{"compound": "MoTeSe", "space_group": "R3m", "method": "vdW-DF-cx", "E_form [eV atom⁻¹]": -0.46}
{"compound": "Ga2TeSSe", "space_group": "Cc", "method": "vdW-DF3-opt2", "E_form [eV atom⁻¹]": -0.50}
{"compound": "Co2Pt3", "space_group": "C2/m", "method": "MS0", "remark": "doubtful: it includes the strain energy of another functional's geometry", "E_form [eV atom⁻¹]": -0.25}
{"compound": "AgCaSr", "space_group": "C2/m", "method": "r2SCAN", "E_form [eV atom⁻¹]": -0.20}
{"compound": "Al3IrHf3Ge2", "space_group": "P-62m", "method": "r2SCAN", "E_form [eV atom⁻¹]": -0.71}
{"compound": "BaReF6", "space_group": "R-3", "method": "SevenNet-l3i5 (machine-learned potential)", "E_form [eV atom⁻¹]": -2.79}
{"compound": "aluminum phosphide (AlP)", "space_group": "P-6m2", "method": "RPA@r²SCAN", "E_form [eV atom⁻¹]": -0.19, "experiment": "AlP (F-43m): formation enthalpy -166.5 kJ/mol (single crystal, 298 K)"}
{"compound": "MnLiRb2Br6", "space_group": "P-3m1", "method": "r²SCAN+U+rVV10", "E_form [eV atom⁻¹]": -1.54}
{"compound": "Ga5NPAs3", "space_group": "Cm", "method": "WC", "remark": "doubtful: it includes the strain energy of another functional's geometry", "E_form [eV atom⁻¹]": -0.25}
{"compound": "C10H6BrNO2", "space_group": "P-1", "method": "r²SCAN+rVV10", "E_form [eV atom⁻¹]": 0.10}
{"compound": "Y4AgAl3", "space_group": "Pmmm", "method": "HSE06", "E_form [eV atom⁻¹]": -0.46}
{"compound": "CaPtAl", "space_group": "Pnma", "method": "r2SCAN", "E_form [eV atom⁻¹]": -1.04}
{"compound": "C1b AgMgAs", "method": "r2SCAN", "E_form [eV atom⁻¹]": -0.39}
{"compound": "FrKNaSb", "space_group": "P-3m1", "method": "r2SCAN", "E_form [eV atom⁻¹]": -0.54}
{"compound": "TiSbP3O12", "space_group": "R3c", "method": "r2SCAN", "E_form [eV atom⁻¹]": -2.38}
{"compound": "yttrium cobaltite (YCoO3)", "space_group": "Pnma", "method": "r2SCAN", "E_form [eV atom⁻¹]": -2.61}
{"compound": "delta′-dititanium nitride", "space_group": "I4_1/amd", "method": "LDA", "E_form [eV atom⁻¹]": -1.63, "experiment": "Ti2N (P42/mnm): formation enthalpy -397.4 kJ/mol (handbook value quoted as experimental)"}
{"compound": "YCI", "space_group": "P2_1/c", "method": "r²SCAN+D4", "E_form [eV atom⁻¹]": -1.04}
{"compound": "inverse weberite ZnFeF5·2H2O", "method": "r²SCAN+U", "E_form [eV atom⁻¹]": -1.93}
{"compound": "KLi2BN2", "space_group": "I4/mmm", "method": "r2SCAN", "E_form [eV atom⁻¹]": -0.86}
{"compound": "NiAuPd3Ga", "space_group": "P-6m2", "method": "RPA@r²SCAN", "E_form [eV atom⁻¹]": -0.21}
{"compound": "C15 LuFe2", "space_group": "Fd-3m", "method": "revPBE", "E_form [eV atom⁻¹]": -0.14}
{"compound": "GeSn2Se2Te", "space_group": "Fmm2", "method": "OFR2", "E_form [eV atom⁻¹]": -0.28}
{"compound": "MnAs2Se4", "space_group": "C2/m", "method": "r²SCAN+rVV10", "E_form [eV atom⁻¹]": -0.34}